Simulation summary

Task: estimate the HISS result for RbSrCl₃ (001) (Pnma) (d_slab = 3.8 Å).
Answer: calculated min. direct gap 5.911 eV

In the lab, Y2S3 (monoclinic, P21/m) shows a band gap of 2.58 eV.
Task: estimate the DFT-PBEsol result for yttrium sesquisulfide (Y₂S₃) (P2₁/m).
Answer: calculated min. direct gap 1.447 eV

Task: estimate the AK13 result for BaInAs (P3m1).
Answer: calculated min. direct gap 0.943 eV

Q: What does hybrid DFT (HSE06) give for ScGaAl₂N₄ (P3m1) (+0.5% axial strain in the [0001] direction)?
A: The calculated min. direct gap is 4.316 eV.

Task: estimate the hybrid DFT (HSE06) result for Cd3Hg2S5 (R3m).
Answer: calculated min. direct gap 1.117 eV

Q: What does DFT-PBEsol give for Ba2SSe (R-3m) (on the lattice of Pb2SSe)?
A: The calculated min. direct gap is 1.347 eV.

Task: estimate the r2SCANh result for HgZn₃S₂Te₂ (R3m).
Answer: calculated min. direct gap 0.213 eV

Task: estimate the SCAN result for KClF₆ (R-3m) ((11-20)-plane biaxial strain: +0.8%).
Answer: calculated min. direct gap 3.640 eV

Experiment gives KBiSe2 (alloy, Fm-3m) at ambient pressure a band gap of 0.84 eV (diffuse reflectance).
Q: What does DFT (r2SCAN) give for KBiSe₂ (R3m) (at 3 gigapascals)?
A: The calculated min. direct gap is 1.789 eV.

Q: What does SCAN0 give for Rb₂CsIrCl₆ (I4/m)?
A: The calculated min. direct gap is 4.928 eV.

Q: What does GW (G₀W₀@r2SCAN) give for LaAgOSe (P4/nmm)?
A: The calculated min. direct gap is 2.328 eV.

Task: estimate the hybrid DFT (HSE06) result for NaTiSe₄ (P2₁/c).
Answer: calculated min. direct gap 1.697 eV

Task: estimate the BEEF-vdW result for C10H6O6 (C2/c).
Answer: calculated min. direct gap 2.538 eV

In the lab, unstrained MgTe (zincblende, F-43m) shows a band gap of 3.4 eV (direct, low temperature).
Q: What does DD-r2SCANH give for MgTe (R-3m) (+1% biaxial strain in the (0001) plane)?
A: The calculated min. direct gap is 3.489 eV.

Q: What does hybrid DFT (HSE06) give for K₂Li₃Br₅ (010) (C2/m) (d_slab = 4.2 Å)?
A: The calculated min. direct gap is 5.652 eV.

Q: What does hybrid DFT (HSE06) give for NaLuO₂ (P6₃/mmc) (+1% axial strain in the [1-100] direction)?
A: The calculated min. direct gap is 5.254 eV.

Experiment gives CaIn2O4 (orthorhombic, Pnma) a band gap of 3.88 eV (powder, diffuse reflectance).
Task: estimate the r2SCANh result for calcium indium oxide (CaIn₂O₄) (Cmcm).
Answer: calculated min. direct gap 3.286 eV

In the lab, AlN (F-43m) shows a smallest direct gap of 5.93 eV (film, spectroscopic ellipsometry).
Task: estimate the hybrid DFT (HSE06) result for aluminium nitride (AlN) (Fm-3m) ((111)-plane biaxial strain: -0.5%).
Answer: calculated min. direct gap 7.428 eV

As measured, unstrained InS (orthorhombic, Pnnm) has a smallest direct gap of 2.58 eV (single crystal, 10 K, optical absorption).
Task: estimate the hybrid DFT (HSE06) result for indium(II) sulfide (InS) (Pnnm) ((001)-plane biaxial strain: -0.8%) (remark: doubtful: the result may owe much to the strain of another method's geometry).
Answer: calculated min. direct gap 2.542 eV

Q: What does CAM-B3LYP+SOC give for BaSr₂Lu₂O₆ (I4/mmm) (using the BaSr₂Sc₂O₆ cell parameters)?
A: The calculated min. direct gap is 7.105 eV.

Q: What does hybrid DFT (HSE06) give for In₃GaSb₄ (P-43m)?
A: The calculated min. direct gap is 0.281 eV.

Task: estimate the evGW0@r2SCAN result for ScGa2Al2N5 (R3m) (+0.5% biaxial strain in the (0001) plane).
Answer: calculated min. direct gap 3.914 eV

When Zn0.75Mg0.25S (alloy, P63mc) is measured, the band gap is 3.95 eV (film, 300 K, optical transmission).
Task: estimate the hybrid DFT (HSE06) result for MgZn₃S₄ (P-43m) ((001)-plane biaxial strain: -1.5%).
Answer: calculated min. direct gap 3.607 eV

Task: estimate the DFT (r2SCAN) result for K₂MgH₃F (Immm) (at 6 gigapascals).
Answer: calculated min. direct gap 4.755 eV